DFT results

- AcMn4Sn2 (P42/mnm): r²SCAN magnetic moment per atom 0.00 μB/atom
- NbWO3Br5 (P1): vdW-DF3-opt2 theoretical monolayer Eg,dir − Eg 0.00 eV, monolayer ionization potential 6.78 eV, vacuum level offset ΔE_vac between the two sides of an isolated layer 0.02 eV, theoretical Eg(monolayer) − Eg(bulk) -0.03 eV, total magnetic moment per area of an isolated single layer 0 μB per nm²
- ordered MoS1.5Te0.5 (P3m1), Mo_Te^{0} center, 24-atom cell: rev-vdW-DF2 highest spin moment of any atom 1.304 μ_B
- ZnTe, doped with 10^19.4 cm⁻³ Li, grown at 800 °C with anion share 1: HSE (33% exact exchange) defect energies in mass action log₁₀ of the hole density in cm⁻³ 19.21, base-10 logarithm of the compensating charge per cubic centimeter 18.32
- 2H-CuCrO2: r2SCAN+U theoretical minimum direct band gap 2.26 eV; vs experimental value: CuCrO2 (R-3m): smallest direct gap = 3.24 eV (powder, 295 K, diffuse reflectance)
- TiMo5Pt2 (P-4m2): r²SCAN average DOS within approximately ±0.2 eV of the Fermi level 1.016 states/eV per atom
- In3NPAs (Cm), (010) face, 6.1 Å film: PBE surface energy σ 0.59 J m⁻²
- alpha-PbO2-type TiO2, Ga_Ti center, 6.25% Ga: r²SCAN a-axis length 4.538 Å, cell length b 5.515 Å, unit-cell parameter c 4.907 Å, ⟨dNN⟩ (dopant site, 6-fold coordination) 1.983 Å, ΔV_atom/V_atom 0.127 %
- O'3-NaMnO2: r2SCAN+U+rVV10 maximum local moment m_max 3.32 μ_B, magnetization 0.00 T, E(lowest non-FM order) − E(FM) -50 meV per magnetic atom; vs experimental value: ordered moment = 2.92 μB (for Mn, neutron powder diffraction)
- Na2FeSe2 (Ibam), transition: Néel: r2SCAN linear response, Monte Carlo linear-response Néel temperature TN 155 K
- ordered Ge0.5Si0.5O2 (Cmmm), Va_Ge^{0} center, under +1.6% of biaxial strain in the (001) plane ({001} on the underlying tetragonal axes), 24-atom cell: LDA (remark: doubtful: the moment doesn't fit the electron count, so bands are partly filled on this k-mesh) M_tot per cell 3.029 μ_B, highest spin moment of any atom 0.568 μ_B
- CsAgMnO3 (Pbcm): r2SCAN+U maximum local moment m_max 2.60 μ_B, magnetization 0.00 T, E(lowest non-FM order) − E(FM) -58 meV per magnetic atom